formula; space group; case; functional; remark; result; experimental value
Li2ZrS3; C2/m; -; DFT-HSE06; -; "theoretical minimum vertical gap between the valence and conduction bands 2.36 eV; theoretical band-gap energy (incl. SOC) 2.29 eV"; -
LiPbP3O9; P-1, no. 2; -; DFT-HSE06; -; "theoretical minimum vertical gap between the valence and conduction bands 6.35 eV; theoretical band-gap energy (incl. SOC) 5.63 eV; theoretical spin-orbit-corrected direct band-gap energy 5.77 eV"; -
Cs2TlAsCl6; P2_1/c, no. 14; -; r2SCAN+rVV10; -; "theoretical minimum vertical gap between the valence and conduction bands 1.61 eV; theoretical band-gap energy (incl. SOC) 1.14 eV"; -
Cu2SiO3; C2; -; DFT-r2SCAN; -; theoretical minimum vertical gap between the valence and conduction bands 0.89 eV; -
lead formate (Pb(HCO2)2); P2_12_12_1, no. 19; -; DFT-HSE06; -; "theoretical minimum vertical gap between the valence and conduction bands 5.23 eV; theoretical band-gap energy (incl. SOC) 4.71 eV"; -
CdBe4Te5; P-4m2, no. 115; -; DFT-HSE06; -; theoretical minimum vertical gap between the valence and conduction bands 2.31 eV; -
MgSc2O4; Fd-3m, no. 227; -; DFT-HSE06; -; "theoretical minimum vertical gap between the valence and conduction bands 5.73 eV; theoretical band-gap energy (incl. SOC) 5.72 eV"; -
Rb(H2SeO3)(HSeO3); P212121; on the r2SCAN structure; G₀W₀@PBE; -; theoretical minimum vertical gap between the valence and conduction bands 6.97 eV; optical gap 4.84 eV (single crystal, 293 K, optical absorption edge)
Cu2MgSiSe3S; Cm, no. 8; -; DFT-HSE06; -; "theoretical minimum vertical gap between the valence and conduction bands 2.22 eV; theoretical band-gap energy (incl. SOC) 2.20 eV"; -
Dy(OH)2Cl; P21/m; -; DFT-HSE06; 4f levels left out; theoretical minimum vertical gap between the valence and conduction bands 6.26 eV; -
GdScS3; Pnma, no. 62; using the r²SCAN-relaxed structure; r2SCANh; -; theoretical minimum vertical gap between the valence and conduction bands 2.84 eV; band gap 2.1 eV (optical band gap)
AgFe2SnC2O4F12; C2/m; -; DFT-HSE06; -; theoretical minimum vertical gap between the valence and conduction bands 3.41 eV; -